Computed values

When Al4BeSc5 (#123) is calculated with r2SCAN, the E above hull is 24 meV/atom, the cohesive energy (E_coh) is 4.23 eV per atom, the DOS(E_F) is 0.37 per eV per atom, the bare Sommerfeld coefficient is 8.8 mJ/(mol K²) and the density ρ is 3.06 g/cm^3.
When MgB2GeO6 (#148) is calculated with PET-OMAD-S (machine-learned potential), the lowest ω_opt(Γ) (< 0 if imaginary) is 259.1 1/cm, the coefficient of linear expansion at 300 K averaged over the three principal axes is 6.616 ppm/K, the thermodynamic Grüneisen parameter γ_th at 300 K is 1.038, the heat capacity at 300 K under constant pressure is 152.4 J/(mol K) and the entropy at 298.15 K is 117.5 J/(mol K).
We ran r2SCAN on WRu5Si4 (P4/mmm) and found that its E above hull is 2 meV/atom, its cohesive energy (E_coh) is 6.36 eV per atom, its DOS(E_F) is 0.25 per eV per atom, its bare Sommerfeld coefficient is 5.9 mJ/(mol K²), its density ρ is 10.41 g/cm^3 and its E_form (SOC) is -0.538 eV per atom.
We ran r2SCAN on Co5Y12Sb (#71) and found that its E above hull is 0.0 meV/atom, its cohesive energy (E_coh) is 4.44 eV per atom, its DOS(E_F) is 0.54 per eV per atom, its bare Sommerfeld coefficient is 22.7 mJ/(mol K²), its density ρ is 5.50 g/cm^3 and its E_form (SOC) is -0.235 eV per atom.
We ran r2SCAN on Au5RhLa8 (#82) and found that its E above hull is 56 meV/atom, its cohesive energy (E_coh) is 4.59 eV per atom, its DOS(E_F) is 1.23 per eV per atom, its bare Sommerfeld coefficient is 40.6 mJ/(mol K²), its density ρ is 9.01 g/cm^3 and its E_form (SOC) is -0.761 eV per atom.
We ran r2SCAN on Cu4AuZn8 (I4/mmm) and found that its E above hull is 63 meV/atom, its cohesive energy (E_coh) is 2.45 eV per atom, its DOS(E_F) is 0.18 per eV per atom, its bare Sommerfeld coefficient is 5.5 mJ/(mol K²), its density ρ is 9.11 g/cm^3 and its E_form (SOC) is -0.079 eV per atom.
When NiCoIr5Fe3 (#6) is calculated with PBEsol+DMFT, the Sommerfeld constant is 65.65 mJ/(mol K²).
We ran PBEsol+DMFT on PtCo6Rh (#187) and found that its Sommerfeld constant is 131.36 mJ/(mol K²).
We ran r2SCAN on Pd5Si (#12) and found that its E above hull is 64 meV/atom, its cohesive energy (E_coh) is 4.54 eV per atom, its DOS(E_F) is 0.52 per eV per atom, its bare Sommerfeld coefficient is 7.38 mJ/(mol K²) and its density ρ is 10.64 g/cm^3. As measured, Pd5Si (monoclinic, P21) has a density of 10.76 g/cm³ (calculated from X-ray cell).
We ran r²SCAN+rVV10 on α-BiBr and found that its isochoric heat capacity C_V at T = 50 K is 31.0 J/(mol K), its isochoric heat capacity C_V at T = 100 K is 43.2 J/(mol K), its isochoric heat capacity C_V at T = 200 K is 48.0 J/(mol K), its isochoric heat capacity C_V at T = 298 K is 49.0 J/(mol K), its isochoric heat capacity C_V at T = 600 K is 49.6 J/(mol K) and its isochoric heat capacity C_V at T = 1000 K is 49.8 J/(mol K).
When AlNi2B2 (#65) is calculated with PBEsol+DMFT, the Sommerfeld constant is 2.765 mJ/(mol K²).
When Fe2CaSi2 (#139) (at a pressure of 2 GPa) is calculated with PBEsol+DMFT, the Sommerfeld constant is 42.500 mJ/(mol K²).
We ran a learned potential, quasi-harmonic to first order, at constant pressure, on a structure that the potential relaxed and DFT didn't on LaBO3 (#11) and found that its C_p at 300 K (MLIP) is 84.5 J/(mol K).
When La6Si2PBr3 (C2/m) is calculated with r²SCAN+rVV10, the E above hull is 0.0 meV/atom, the cohesive energy (E_coh) is 5.09 eV per atom, the DOS(E_F) is 0.47 per eV per atom, the bare Sommerfeld coefficient is 13.3 mJ/(mol K²) and the density ρ is 5.41 g/cm^3.
When Cu3SrO4 (#65) (ε = -1.5% along [010], all other strain components zero) is calculated with PBEsol+DMFT, the Sommerfeld constant is 24.832 mJ/(mol K²).
We ran r2SCAN on Y4SiSe2S (#10) and found that its E above hull is 6 meV/atom, its cohesive energy (E_coh) is 5.53 eV per atom, its DOS(E_F) is 0.33 per eV per atom, its bare Sommerfeld coefficient is 6.24 mJ/(mol K²) and its density ρ is 5.03 g/cm^3.
We ran r2SCAN on Ca2Pt6AsP (Pmmn) and found that its E above hull is 58 meV/atom, its cohesive energy (E_coh) is 5.29 eV per atom, its DOS(E_F) is 0.34 per eV per atom, its bare Sommerfeld coefficient is 7.9 mJ/(mol K²), its density ρ is 11.83 g/cm^3 and its E_form (SOC) is -0.794 eV per atom.
We ran r2SCAN on NbNaO2F2 (#14) and found that its isochoric heat capacity C_V at T = 50 K is 22.2 J/(mol K), its isochoric heat capacity C_V at T = 100 K is 57.6 J/(mol K), its isochoric heat capacity C_V at T = 200 K is 100.8 J/(mol K), its isochoric heat capacity C_V at T = 298 K is 120.6 J/(mol K), its isochoric heat capacity C_V at T = 600 K is 140.4 J/(mol K) and its isochoric heat capacity C_V at T = 1000 K is 146.4 J/(mol K).
When NiFeMn2 (#99) is calculated with r2SCAN, the E above hull is 58 meV/atom, the cohesive energy (E_coh) is 4.03 eV per atom, the DOS(E_F) is 0.40 per eV per atom, the bare Sommerfeld coefficient is 3.72 mJ/(mol K²) and the density ρ is 7.31 g/cm^3.
We ran PET-OMAD-S (machine-learned potential) on HfCo2Si2 (#139) (at a pressure of 6 GPa) and found that its lowest ω_opt(Γ) (< 0 if imaginary) is 149.2 1/cm, its coefficient of linear expansion at 300 K averaged over the three principal axes is 7.592 ppm/K, its thermodynamic Grüneisen parameter γ_th at 300 K is 1.802, its heat capacity at 300 K under constant pressure is 105.80 J/(mol K) and its entropy at 298.15 K is 116.35 J/(mol K).
When HoIrGe2 (Immm) is calculated with r2SCAN, the S_vib at 50 K is 18.0 J/(mol K), the S_vib at 100 K is 54.8 J/(mol K), the S_vib at 200 K is 110.4 J/(mol K), the S_vib at 298 K is 147.6 J/(mol K), the S_vib at 600 K is 215.6 J/(mol K) and the S_vib at 1000 K is 266.0 J/(mol K).
We ran r2SCAN on Ir9FeHf2 (#123) and found that its E above hull is 22 meV/atom, its cohesive energy (E_coh) is 7.37 eV per atom, its DOS(E_F) is 0.68 per eV per atom, its bare Sommerfeld coefficient is 19.2 mJ/(mol K²), its density ρ is 19.99 g/cm^3 and its E_form (SOC) is -0.579 eV per atom.
When BiNi3 (#139) is calculated with PBEsol+DMFT, the Sommerfeld constant is 11.900 mJ/(mol K²).
We ran r2SCAN on IrPd2O6 (#58) and found that its E above hull is 0.0 meV/atom, its cohesive energy (E_coh) is 4.23 eV per atom, its DOS(E_F) is 0.20 per eV per atom, its bare Sommerfeld coefficient is 4.23 mJ/(mol K²), its density ρ is 8.71 g/cm^3 and its E_form (SOC) is -0.643 eV per atom.
We ran PBEsol+DMFT on Ni2SrSb2 (#164) and found that its Sommerfeld constant is 8.420 mJ/(mol K²).
We ran PBEsol+DMFT on VBa2S2Se2 (#139) and found that its Sommerfeld constant is 25.550 mJ/(mol K²).
When Sn5Ga3 (#123) is calculated with r2SCAN, the E above hull is 228 meV/atom, the cohesive energy (E_coh) is 2.87 eV per atom, the DOS(E_F) is 0.52 per eV per atom, the bare Sommerfeld coefficient is 9.68 mJ/(mol K²), the density ρ is 6.93 g/cm^3 and the E_form (SOC) is 0.232 eV per atom.
When GaBa6Si2 (#71) is calculated with r2SCAN, the E above hull is 70 meV/atom, the cohesive energy (E_coh) is 3.05 eV per atom, the DOS(E_F) is 0.26 per eV per atom, the bare Sommerfeld coefficient is 5.49 mJ/(mol K²) and the density ρ is 4.23 g/cm^3.
When gamma-Ni2SiO4 is calculated with r²SCAN+U, the isochoric heat capacity C_V at T = 50 K is 7.7 J/(mol K), the isochoric heat capacity C_V at T = 100 K is 36.4 J/(mol K), the isochoric heat capacity C_V at T = 200 K is 89.6 J/(mol K), the isochoric heat capacity C_V at T = 298 K is 120.4 J/(mol K), the isochoric heat capacity C_V at T = 600 K is 156.8 J/(mol K) and the isochoric heat capacity C_V at T = 1000 K is 167.3 J/(mol K). Experiment gives Ni2SiO4 (Fd-3m) a heat capacity of 120.8 J/(mol K) (298.15 K, evaluated compilation).
When Ga7Fe16Sc6Ge (#225) is calculated with r²SCAN, quasi-harmonic to first order, at constant pressure, with the electrons' part, if any, the r2SCAN isobaric heat capacity at 300 K is 723 J/(mol K).
We ran r2SCAN on GaIrMg (#107) and found that its cohesive energy (E_coh) is 4.34 eV per atom, its DOS(E_F) is 0.33 per eV per atom, its bare Sommerfeld coefficient is 2.34 mJ/(mol K²), its density ρ is 10.47 g/cm^3 and its E_form (SOC) is -0.429 eV per atom.
When Y4P3S (#139) is calculated with r2SCAN, the E above hull is 0.0 meV/atom, the cohesive energy (E_coh) is 5.74 eV per atom, the DOS(E_F) is 0.20 per eV per atom, the bare Sommerfeld coefficient is 3.76 mJ/(mol K²) and the density ρ is 4.45 g/cm^3.